Calculated properties

* HgCd3SeTe3 [R3m]: SevenNet-0 (machine-learned potential) isotropic shear modulus μ (Hill approximation) 9.71 GPa, modulus of elasticity (Hill average) 26.69 GPa, c11 50.94 GPa, c12 28.83 GPa, c13 26.36 GPa, c33 53.88 GPa
* Zn5S4Te [I-4]: Stillinger-Weber (force field) isotropic shear modulus μ (Hill approximation) 29.91 GPa, modulus of elasticity (Hill average) 79.51 GPa, c11 114.7 GPa, c12 58.96 GPa, c13 60.68 GPa, c33 108.2 GPa
* In2SeS [Pmn21]: PET-MAD-S 1.6 (machine-learned potential) isotropic shear modulus μ (Hill approximation) 19.87 GPa, modulus of elasticity (Hill average) 48.92 GPa, Hill-averaged Poisson ratio 0.231, speed of sound (longitudinal, polycrystalline) 3.243 km/s, polycrystalline shear wave velocity 1.918 km/s, Debye temperature from elastic constants 213.0 K
* InAl6As3Sb4 [R3m]: MACE-MPA-0 (machine-learned potential) isotropic shear modulus μ (Hill approximation) 23.99 GPa, modulus of elasticity (Hill average) 62.77 GPa, c11 89.35 GPa, c12 36.50 GPa, c13 34.21 GPa, c33 103.0 GPa
* SnSiO4 [F-43m]: DFT (PBEsol) isotropic shear modulus μ (Hill approximation) 22.16 GPa, modulus of elasticity (Hill average) 62.30 GPa, c11 124.9 GPa, c12 102.7 GPa, c44 35.09 GPa
* CrCl2 [Cmc21]: SevenNet-0+D3(BJ) (machine-learned potential) (remark: not the ground state) isotropic shear modulus μ (Hill approximation) 9.75 GPa, modulus of elasticity (Hill average) 24.03 GPa, Hill-averaged Poisson ratio 0.232
* GeSi3 [P-4m2], lattice fixed to that of SnSi3: DFT (PBEsol) isotropic shear modulus μ (Hill approximation) 52.39 GPa, modulus of elasticity (Hill average) 115.9 GPa, c11 124.5 GPa, c12 2.88 GPa, c13 19.99 GPa
* NbSi2 [P6/mmm]: PET-OMat-S (machine-learned potential) isotropic shear modulus μ (Hill approximation) 35.15 GPa, modulus of elasticity (Hill average) 97.36 GPa, energy difference ΔE with respect to the P6422 phase 477.9 meV/atom, Hill-averaged Poisson ratio 0.385 [observed: NbSi2 (P6222): shear modulus = 153.2 GPa (single crystal, resonant ultrasound spectroscopy), Young's modulus = 362.8 GPa (single crystal, resonant ultrasound spectroscopy); NbSi2 (P6422): Poisson's ratio = 0.18 (single crystal, isotropic average of resonant ultrasound elastic constants)]
* ScBiO4 [P2/c]: MACE-MPA-0+D3(BJ) (machine-learned potential) isotropic shear modulus μ (Hill approximation) 62.44 GPa, modulus of elasticity (Hill average) 163.7 GPa, Hill-averaged Poisson ratio 0.311, speed of sound (longitudinal, polycrystalline) 5.801 km/s, polycrystalline shear wave velocity 3.038 km/s, Debye temperature from elastic constants 430.2 K
* Ti2Pt3Zn2 [R-3m]: SevenNet-0 (machine-learned potential) isotropic shear modulus μ (Hill approximation) 16.52 GPa, modulus of elasticity (Hill average) 47.42 GPa, c11 172.9 GPa, c12 140.6 GPa, c13 75.87 GPa, c33 176.8 GPa
* SnSi2 [I-4m2]: r2SCAN meta-GGA isotropic shear modulus μ (Hill approximation) 48.73 GPa, modulus of elasticity (Hill average) 119.6 GPa, c11 144.8 GPa, c12 24.96 GPa, c13 48.63 GPa
* AgGe2SiP4 [Fmm2]: SevenNet-0 (machine-learned potential) (remark: doubtful: it relaxed to a cell whose proportions differ from the given one's by over 8%) isotropic shear modulus μ (Hill approximation) 12.55 GPa, modulus of elasticity (Hill average) 35.03 GPa, Hill-averaged Poisson ratio 0.395, speed of sound (longitudinal, polycrystalline) 4.284 km/s, polycrystalline shear wave velocity 1.782 km/s, Debye temperature from elastic constants 216.6 K
* Rb2CuAuC4 [Pmmm]: PET-OMat-S (machine-learned potential) isotropic shear modulus μ (Hill approximation) 12.90 GPa, modulus of elasticity (Hill average) 33.81 GPa, frequency of the highest optical mode at Γ in the computed cell 1986 cm⁻¹, mixing enthalpy with respect to P42/mmc RbCuC2 and P42/mmc RbAuC2 0.438 meV/atom, Hill-averaged Poisson ratio 0.311, speed of sound (longitudinal, polycrystalline) 3.559 km/s
* MgHf2Ir [Fm-3m]: PET-OMAD-S (machine-learned potential) isotropic shear modulus μ (Hill approximation) 30.29 GPa, modulus of elasticity (Hill average) 84.97 GPa, c11 162.3 GPa, c12 136.6 GPa, c44 53.09 GPa, Hill-averaged Poisson ratio 0.402
* Rb2AgLiTe2 [P-4m2]: DFT (PBEsol) isotropic shear modulus μ (Hill approximation) 11.50 GPa, modulus of elasticity (Hill average) 29.46 GPa, c11 43.91 GPa, c12 9.13 GPa, c13 15.81 GPa, c33 32.55 GPa
* ScNi4Cu [F-43m]: MACE-MPA-0 (machine-learned potential) isotropic shear modulus μ (Hill approximation) 68.58 GPa, modulus of elasticity (Hill average) 179.2 GPa, c11 228.1 GPa, c12 117.0 GPa, c44 78.93 GPa, Hill-averaged Poisson ratio 0.306